compound & space group & system & observed & functional & remark & result \\
\hline
monoclinic ZnInAl & Pm, no. 6 & - & - & r²SCAN & - & hyperbolic bandwidth 0.00 eV; mean imaginary part of the interband dielectric function from 800 to 2500 nm 70 \\
trigonal Ho2O2(CN2) & P-3m1, no. 164 & evaluated at temperature T = 600 K & - & r²SCAN & - & upper cut-off frequency enclosing 50% of the integrated spectral thermal conductivity κ(ω) 77 cm-1; upper cut-off frequency enclosing 90% of the integrated spectral thermal conductivity κ(ω) 173 cm-1 \\
cubic Y2O3 & Ia-3 & Al on Y's site next to F on O's site & - & HSE06 & - & binding energy (positive = bound) for Fermi level at the host's own trapped hole's level -0.20 eV; binding energy (positive = bound) for E_F = E_v + E_g/2 0.52 eV; binding energy (positive = bound) for n-type limit, E_F = E_c 0.32 eV; binding energy (positive = bound) for neutral pair from neutral constituents 0.61 eV \\
triclinic silver(II) sulphate (AgSO4) & P-1, no. 2 & - & - & r²SCAN & - & NN S–O separation 1.48 Å; NN Ag–O separation 2.13 Å \\
monoclinic CaSnGe2O6 & C2/c, no. 15 & - & - & r²SCAN & - & energy above hull (E_hull) 105 meV atom⁻¹; cohesion energy 5.02 eV per atom; crystal density 4.65 g/cm³; spin-orbit-corrected formation energy per atom -2.007 eV per atom \\
L10 NiPt & - & evaluated at temperature T = 300 K & - & r²SCAN & - & upper cut-off frequency enclosing 50% of the integrated spectral thermal conductivity κ(ω) 80 cm-1; upper cut-off frequency enclosing 90% of the integrated spectral thermal conductivity κ(ω) 146 cm-1 \\
IrRu3 & P63/mmc & - & - & PBEsol+DMFT & - & largest local d moment surviving at long times in the paramagnet 0.070 μB; maximum equal-time d-shell moment 1.580 μB; QP mass enhancement 1.147 \\
CrB-type NiB(110) deposited on tetragonal LaCuOS(102) & - & - & - & r2SCAN+rVV10 & - & shortest interfacial contact distance 1.90 Å; interface dipole barrier 0.805 eV \\
rhombohedral Ca2Pt3O8 & R-3m, no. 166 & - & - & r2SCAN with spin–orbit coupling & The undoped crystal's own electrons and holes change the coefficient by 10 μV/K or more up to 10¹⁸ per cm³ at 900 K, and the second set's often at heavier doping and lower temperature too. Those values hang on the gap, and on giving electrons and holes the same relaxation time. r2SCAN usually makes a gap too narrow. HSE06 gives these bands a gap of 2.98 eV & intrinsic electrical conductivity in the a direction divided by the relaxation time at 900 K 0.0013 ×10¹⁸ per Ω m s; intrinsic c-axis conductivity normalised by the relaxation time τ at 900 K 0.0014 ×10¹⁸ per Ω m s \\
rhombohedral CaTc(BO3)2 & R-3, no. 148 & - & - & r²SCAN & - & ΔH_f -2.5 eV per atom \\
CoMnSe4 & P2/m & - & - & r2SCAN with spin–orbit coupling & - & anisotropy constant K 0.19 MJ/m³; μ₀M_spin 0.26 T \\
Yb3P6O6N8 & P-3 & at 300 K & - & r²SCAN & - & lattice thermal conductivity 1.4 W/m-K; κ_L (isotopically pure) 1.4 W/m-K; lattice thermal conductivity of a polycrystal with 100 nm grains 1.4 W/m-K; phonon thermal diffusivity D_ph 0.64 mm²/s; isochoric heat capacity Cv 2.24 MJ/(m³ K); heat-capacity-weighted relative anharmonic linewidth (% of phonon frequency) 4.2 \\
cubic TaW7 & Im-3m, no. 229 & single aluminum impurity atom & - & r²SCAN & it replaces W; with a chemical potential of 0.0 eV for the replaced atom & dissolution energy from the elemental solute 0.33 eV \\
trigonal YAgS2 & P-3m1, no. 164 & element: Ag & - & r2SCAN+rVV10 & - & lowest phonon frequency among zone-center optical and cell-doubling modes (dispersion-corrected r2SCAN) 19 cm-1 \\
P41212 MgAs4(100) on C2/c Y2MoO6(010) & - & - & - & r2SCAN+rVV10 with HSE06 band edges & - & valence-band offset (MgAs4 minus Y2MoO6) 2.60 eV; conduction-band offset (MgAs4 minus Y2MoO6) 0.668 eV \\
orthorhombic NiGe(101) deposited on tetragonal Ca3BN3(110) & - & - & - & r2SCAN+rVV10 & - & shortest interfacial contact distance 1.91 Å; interface dipole barrier 2.80 eV \\
trigonal YCoTeO6 & P-31c, no. 163 & - & - & r2SCAN+U & - & density-of-states mass of conduction electrons 15 m_0; effective conduction band density of states (300 K) 1.5e+21 per cm³; splitting between the lowest and second-lowest conduction bands 0.00 eV; hole mass 5.8 m_0; hole DOS mass m_dh 15 m_0; N_v at room temperature 1.5e+21 per cm³ \\
tetragonal MoO2(100) deposited on cubic CdSe(110) & - & - & - & r2SCAN+rVV10 & this method failed a lab check: work of separation & work of separation 0.594 J/m2 \\
monoclinic Hf2Ti4NiSb & Pm, no. 6 & (100) in-plane biaxial strain of +1.6% & - & PBEsol & - & atomic volume 17 A^3/atom \\
2H-MoS2 & P63/mmc & holes & - & HSE06 with spin–orbit coupling & - & Seebeck coefficient (1e+18 cm⁻³ doping, 900 K) 591 uV/K; Seebeck coefficient (1e+19 cm⁻³ doping, 900 K) 395 uV/K; Seebeck coefficient (1e+20 cm⁻³ doping, 900 K) 206 uV/K; Seebeck coefficient (1e+21 cm⁻³ doping, 900 K) 78 uV/K \\
Fe6Al2C & Fm-3m & - & - & r²SCAN & - & ΔH_f 0.0 eV per atom \\
rhombohedral Sc3RhZn8 & R3m, no. 160 & - & - & r²SCAN & - & calculated energy gap 0.0 eV \\
hexagonal ScAuGe & P6_3mc, no. 186 & - & - & r²SCAN & - & mean atoms-in-molecules (AIM) charge on Sc 1.63 e; mean atoms-in-molecules (AIM) charge on Au -1.26 e; mean atoms-in-molecules (AIM) charge on Ge -0.37 e \\
monoclinic manganese(II) diarsenate (Mn2As2O7) & C2/m, no. 12 & - & Curie-Weiss temperature = -28 K (by magnetic susceptibility) & r2SCAN+U & - & Θ_CW -26 K \\
monoclinic diniobium pentoxide (Nb2O5) & P2_1/m, no. 11 & holes in the valence band & - & HSE06 with spin–orbit coupling & - & peak thermoelectric power factor per relaxation time at room temperature 13 ×10¹⁰ W/(m K² s); peak thermoelectric power factor per relaxation time at 600 K 23 ×10¹⁰ W/(m K² s); peak thermoelectric power factor per relaxation time at 900 K 26 ×10¹⁰ W/(m K² s) \\
tetragonal Mg2ZnO3 & P4/nmm, no. 129 & [100] axis strained by +3%, remaining dimensions unchanged & - & HSE06 & - & calculated energy gap 4.0 eV \\
LaMgGe2 & I41/amd & - & - & r²SCAN & - & CIELAB lightness 77; CIE 1976 a* coordinate -1; CIELAB b* 2; CIELAB chroma 2 \\
rhombohedral Sc2In2Ga3N7 & R3m, no. 160 & - & - & PET-OMat-S (machine-learned potential) & - & lowest zone-center optical phonon frequency (negative if imaginary) -101.7 cm-1 \\
orthorhombic SrSn(010) deposited on trigonal SrSb2O6(10-11) & - & - & - & r2SCAN+rVV10 & this method failed a lab check: work of separation & work of separation 1.76 J/m2 \\
β-Ga2O3/β-(AlxGa1−x)2O3 (x = 0.375) heterojunction, (−201) orientation, at the in-plane lattice constant of β-AlGaO3 & - & - & - & a dielectric-dependent hybrid with spin–orbit coupling & - & conduction-band offset (β-Al0.75Ga1.25O3 minus β-Ga2O3) 0.604 eV; calculated band gap E_g of β-Ga2O3 5.244 eV; calculated band gap E_g of β-Al0.75Ga1.25O3 5.993 eV \\
cubic cadmium monoxide (CdO) & Fm-3m, no. 225 & - & bulk modulus = 140 GPa & r²SCAN & - & bandgap pressure coefficient α_P 14.3 meV/GPa; calculated V(dE_g/dV) -2.13 eV; calculated change in the smallest direct energy gap per unit volumetric strain -6.16 eV; hydrostatic bulk modulus 149 GPa \\
tetragonal ordered Ge0.25Si0.75 & P-4m2, no. 115 & - & - & r2SCAN with spin–orbit coupling & The undoped crystal's own electrons and holes change the coefficient by 10 μV/K or more up to 10¹⁸ per cm³ at 600 K and up to 10¹⁹ at 900 K, and the second set's often at heavier doping and lower temperature too. Those values hang on the gap, and on giving electrons and holes the same relaxation time. r2SCAN usually makes a gap too narrow. HSE06 gives these bands a gap of 0.89 eV & intrinsic electrical conductivity in the a direction divided by the relaxation time at room temperature 4.1e-05 ×10¹⁸ per Ω m s; intrinsic electrical conductivity in the a direction divided by the relaxation time at 600 K 0.024 ×10¹⁸ per Ω m s; intrinsic electrical conductivity in the a direction divided by the relaxation time at 900 K 0.30 ×10¹⁸ per Ω m s; intrinsic c-axis conductivity normalised by the relaxation time τ at room temperature 6.1e-05 ×10¹⁸ per Ω m s; intrinsic c-axis conductivity normalised by the relaxation time τ at 600 K 0.033 ×10¹⁸ per Ω m s; intrinsic c-axis conductivity normalised by the relaxation time τ at 900 K 0.38 ×10¹⁸ per Ω m s \\